[HISS] RuRh4Pt4, (100)-oriented film, thickness t ≈ 8 Å (ordered-cell indices), Pd substitution at the outermost Pt sites: calculated band gap = 0.00 eV
[HSE06] Ba4HfGe3O12 in P4/mmm: calculated band gap = 3.28 eV
[HSE06] EuVSi2O7 in C2: calculated band gap = 1.16 eV
[optB88-vdW] Zr3CuAl3Si2 in P-62m: calculated band gap = 0.00 eV
[HSE06] Sc8BiSbTe6 in Fmm2, -2% strain applied along the [010] axis: calculated band gap = 0.00 eV
[HSE12s] FeCo3Si2 in C2/m, at 10 gigapascals: calculated band gap = 0.00 eV
[HSE03] KErS2 in P6_3/mmc: calculated band gap = 3.05 eV
[TASK] PbF2 in P4/nmm: calculated band gap = 5.96 eV [experimental value: PbF2 (CaF2 type, Fm-3m): band gap = 5.0 eV (approximate)]
[HSE06] K7Cu5Si5H10 in P321: calculated band gap = 2.19 eV
[HSE06] BaBiAs in C2/m: calculated band gap = 0.00 eV
[HSE06] B6P in R-3m: calculated band gap = 3.22 eV [experimental value: band gap = 3.4 eV (rhombohedral, 298 K, indirect)]
[HSE06] perovskite NaUO3: calculated band gap = 3.77 eV
[an optimally tuned hybrid with spin-orbit coupling] zinc-blende MgTe: calculated band gap = 3.85 eV [experimental value: band gap = 3.6 eV]
[HSE06] NaYUS4 in Imma: calculated band gap = 2.48 eV
[HISS] Ba2Ag in Amm2: calculated band gap = 0.00 eV
[HSE06] Ca2MnO3Cl in P4/nmm: calculated band gap = 2.89 eV
[rev-vdW-DF2] Fe2Pd6Ag, (001)-oriented film, thickness t ≈ 8 Å (ordered-cell indices), Ni substitution at the outermost Fe sites: calculated band gap = 0.00 eV
[LDA] Cu2CdGeTe4 in Fmm2: calculated band gap = 0.00 eV
[HSE06] Ti3C2Si in P63/mmc, at 3 GPa: calculated band gap = 0.00 eV [experimental value: Ti3C2Si (P63/mmc) at ambient pressure: band gap = 0 eV (a metal, no gap)]
[DD-RSH-CAM] AgRbK2Cl4 in P2/m: calculated band gap = 6.80 eV
[B3LYP] ScIn2AlN4 in P2/m: calculated band gap = 2.52 eV
[r2SCAN+rVV10] B1 LaAs: calculated band gap = 0.00 eV
[LDA] Sc2InAl2N5 in C2/m, +1% biaxial strain in the (001) plane: calculated band gap = 1.62 eV
[r2SCAN] Y3Ag2 in P4/mmm: calculated band gap = 0.00 eV